Simulation summary

Hf3Pb (R3m) | r²SCAN | formation energy 0.02 eV/atom
Sn5MgO6 (tin magnesium oxide) (P4mm), at a pressure of 6 GPa | r²SCAN+D3(BJ) | change in volume -12.28 %
Sc3CNCl2 (R3m) | r²SCAN+rVV10 | density 3.45 g/cm³ | energy above competing phases 55 meV/atom | cohesive energy 5.90 eV/atom
LuAgOSe (P4bm) | r²SCAN+D4 | formation energy -2.12 eV/atom
gray As (R-3m), sheet, 2 layers | r²SCAN+D3(BJ) | cleavage energy 0.43 J/m2
ThGeS (I4/mmm) | GGA-PBE | density 8.28 g/cm³ | energy above competing phases -95 meV/atom | cohesive energy 5.77 eV/atom | states at Fermi level 0.26 per eV per atom; vs experimental value: ThGeS (tetragonal, P4/nmm): density 8.4 g/cm³ (powder, X-ray density)
HgZn2Se3 (Imm2) | GGA-PBEsol | shear modulus (Hill average) 22.95 GPa | Young's modulus (Hill average) 61.17 GPa
GaAs doped to 10^19.08 cm⁻³ with beryllium, grown at 880 °C in 10^−1 bar of hydrogen with the anion chemical potential a fraction 0.53 of the way from the anion-poor to the anion-rich limit, and subsequently annealed at 550 °C | HSE (33% exact exchange) with charged-cell correction | acceptor level 0.0205 eV
Ta-Re compound Ta2Re (P-3m1) | r²SCAN | theoretical band gap 0.00 eV
double perovskite Ba2LuRuO6 | GGA-PBE | largest atomic moment 1.43 μB | magnetisation 0.00 T | lead of parallel spins over the best other order -79 meV per magnetic atom; vs experimental value: ordered moment 2.06 μB (powder, for Ru, neutron diffraction)
BAsTe3 (Pc) | r²SCAN+rVV10 | density 4.75 g/cm³ | cohesive energy 3.11 eV/atom
NaLaTiO4 (sodium lanthanum titanium oxide) (I4mm) | HSE | theoretical band gap 3.89 eV
Pb3TiO6 (lead titanium oxide) (P4bm) | r²SCAN | net magnetic moment 0.00 μB/atom
MgVICl3 (C2/m) | r²SCAN+U | net magnetic moment 0.00 μB/atom
double perovskite Ba2MnMoO6 | HSE | theoretical least direct gap 2.47 eV | density 6.34 g/cm³ | energy above competing phases -27 meV/atom
Zr-Co-Cu-Sn compound Zr2Co3CuSn2 (P-4m2), double counting: fixed, kelvin: 600 | PBEsol+DMFT at 600 K with a fixed double counting | magnetic ions' share of the states at the poorer edge of the gap by DMFT, taken as 0 if there is no gap or a wide band sets it 0.0 %